Computed values

Task: estimate the r²SCAN result for Ni₃CaSi₂ (P6/mmm, No. 191).
Answer: computed band gap 0.00 eV

Q: What does PBEsol give for ordered Ga₀.₅Al₀.₅N (R3m, No. 160)?
A: The volume is 10.9 Å³ per atom.

Experimentally, unstrained GaAs (F-43m) has a volume of 22.59 Å³/atom (diffraction).
Task: estimate the PET-OMat-S (machine-learned potential) result for zinc-blende gallium arsenide (ε_[110] = -0.5%, uniaxial).
Answer: volume 23.8 Å³ per atom

Q: What does r²SCAN give for Mo3As2 (P4/m)?
A: The density is 9.25 g/cm³, the energy above competing phases is 152 meV/atom, the cohesive energy is 4.66 eV/atom and the states at Fermi level is 0.69 per eV per atom.

Q: What does r²SCAN give for Ti₂NdLiO₆ (Pmc2₁, No. 26) (remark: without LO-TO splitting)?
A: The top optical phonon is 816 cm⁻¹.

Q: What does VASP (PBEsol) give for CuGaSe₂:Mg (N_Mg = 10^16.5 cm⁻³, T_growth = 925 °C, anion share = 1, Cu share = 1)?
A: The acceptor level is 0.0408 eV.

Task: estimate the r²SCAN+U result for ReFe₃Sr₄O₁₂ (Im3̄m, No. 229).
Answer: density 6.06 g/cm³

Q: What does rSCAN give for NaLi3I4 (Pm-3m)?
A: The volume is 29.2 Å³ per atom.

Q: What does linear response in PBEsol, with spin-orbit coupling give for PbAgLu (F4̄3m, No. 216)?
A: The electron-phonon coupling λ, with spin-orbit coupling is 0.10.

Task: estimate the PET-OMat-S (machine-learned potential) result for Ti substituting for V in ScVSi2S2 (P4mm) (1 in 4).
Answer: substitution energy -1.34 eV

When FePO4 (phase not stated) is measured, the density is 3.04 g/cm³.
Task: estimate the r²SCAN result for FePO₄ (iron phosphate) (P6₄22, No. 181).
Answer: density 2.61 g/cm³, energy above competing phases 31 meV/atom and cohesive energy 5.32 eV/atom

Q: What does HSE06 give for AgK₂Sb (Cmcm, No. 63)?
A: The computed least direct gap is 1.94 eV, the density is 3.65 g/cm³ and the energy above competing phases is -33 meV/atom.